Computed values

crystal  symmetry  system  functional  volume [Å³ per atom]  experiment
Cu2MgCa8  C2/m, monoclinic  -  r2SCAN  33.3  -
C15 HfCo2  Fd-3m  -  r2SCAN  13.7  volume = 13.68 Å³/atom (diffraction)
plutonium monotelluride  Pm-3m, cubic  -  mBEEF  26.5  PuTe (Fm-3m): volume = 29.09 Å³/atom (diffraction)
rocksalt gallium nitride  -  -  GFN1-xTB (tight binding)  11.0  GaN (P63mc): volume = 11.52 Å³/atom (diffraction)
OsLi2O4  P-1, triclinic  -  r2SCAN  10.5  -
TaNb2  Fd-3m  -  PBEsol  18.1  -
Al6PAs2Sb3  P3m1, trigonal  (0001) biaxial strain, ε = +1.5%  PBEsol  26.1  -
K3NaSn3Se8  P4/nbm  -  HSE06+D3  28.4  -
Sn4GaZn3Ba2  P-4m2, tetragonal  -  HSE06  26.2  -
InSbSe3  Pnma, orthorhombic  -  r²SCAN+rVV10  27.1  -
Al2Mn2Si  P4/nmm, tetragonal  -  r2SCAN  13.8  -
Mo3Se4Te2  P3m1, trigonal  P = 1 GPa  CHGNet 0.3.0+D3(BJ) (machine-learned potential)  21.0  -
BiVSbO6  C2/c  -  r²SCAN+U  12.9  -
ZnCdSeTe  I212121, orthorhombic  -  HSE06  28.9  -
Ba4N2BrI  R-3m, rhombohedral  -  HSE06  30.5  -
bismuth vanadate  Pnna, orthorhombic  -  r2SCAN  13.0  BiVO4 (Pbcn): volume = 13.51 Å³/atom (diffraction)